Simulation summary

HSE06 predicts that Zr3ZnN(110) surface (space group #63) (6.4 Å thick film) has a theoretical E_gap of 0.00 eV. HSE06 gives B2OS2 (space group #160) a theoretical E_gap of 4.24 eV. TASK predicts that B4 MgO has a theoretical E_gap of 5.89 eV. Experiment gives MgO (NaCl type, Fm-3m) a band gap of 8.0 eV. r2SCAN+rVV10 gives Sr3SiH2 (space group #63) a theoretical E_gap of 0.59 eV. r2SCAN-L predicts that ICl (space group #14) has a theoretical E_gap of 1.83 eV. HSE06 predicts that W2Co3Al (space group #65) has a theoretical E_gap of 0.00 eV. HSE06 gives Sr2Ag(AsO4)2 (space group #12) a theoretical E_gap of 2.22 eV. r2SCAN gives Al5P3Se3 (space group Pmm2) a theoretical E_gap of 1.24 eV. r2SCANh+SOC gives Cd4SnTe5 (space group R3m) a theoretical E_gap of 1.33 eV. DD-RSH-CAM gives YBi3Se4F4 (space group #156) a theoretical E_gap of 2.62 eV. HSE06 gives CoNiCu (space group #156) a theoretical E_gap of 0.00 eV. HISS+SOC gives CsO3Br(11-20) surface (space group #160) (12.9 Å thick film) a theoretical E_gap of 6.74 eV. HSE06 predicts that K3NaIn2Br6 (space group #12) has a theoretical E_gap of 3.57 eV. HSE06 gives a (110) film of PdNi2Zn3 (roughly 8 Å in thickness, outermost Ni sites occupied by Cu) a theoretical E_gap of 0.00 eV. GW (G0W0 from r2SCAN) gives zinc-blende CdTe a theoretical E_gap of 1.80 eV. When it is measured, the band gap is 1.44 eV. HSE06 predicts that KNaAmNbO5 (space group #129) has a theoretical E_gap of 3.65 eV. HSE06 gives double perovskite Ba2GdTaO6 (space group #87) a theoretical E_gap of 5.02 eV. PBEsol gives VW3O8 (space group #47) a theoretical E_gap of 0.00 eV. HSE06 gives Sn(IO3)4 (space group #2) a theoretical E_gap of 4.21 eV. Experimentally, it has a band gap of 3.96 eV. PBEsol+DMFT gives ZrMnPt2 (space group #47) (+1% (001) biaxial strain, out-of-plane dimension fixed) (remark: not the ground state) a theoretical E_gap of 0.00 eV. r2SCAN+SOC gives Hf2CoAl3 (space group #194) a theoretical E_gap of 0.00 eV. HSE06 gives Ta7Mo (space group #123) a theoretical E_gap of 0.00 eV. HSE06 predicts that Sr3BiO6 (space group #148) has a theoretical E_gap of 0.00 eV. r2SCAN gives CaSb3F15 (space group P212121) a theoretical E_gap of 4.96 eV. HSE06 gives AsTe2 (space group #12) a theoretical E_gap of 0.00 eV. HSE06 gives Ag2CdSnTe4 (space group #82) a theoretical E_gap of 0.75 eV. G0W0 with spin-orbit coupling gives SnP2O7 (space group #14) a theoretical E_gap of 7.92 eV. r2SCAN+D3(BJ) predicts that SrAuSn2 (space group #63) has a theoretical E_gap of 0.00 eV. r2SCAN+U gives Mg3Pd5Ti3O19 (space group #2) a theoretical E_gap of 1.50 eV. HSE06 predicts that ordered Mg0.75Zn0.25S (space group #215) has a theoretical E_gap of 4.08 eV. LC-ωPBE gives YScAlN3 (space group #156) a theoretical E_gap of 6.16 eV. HSE06 predicts that C9H7ClN2S2 (space group #4) has a theoretical E_gap of 2.47 eV.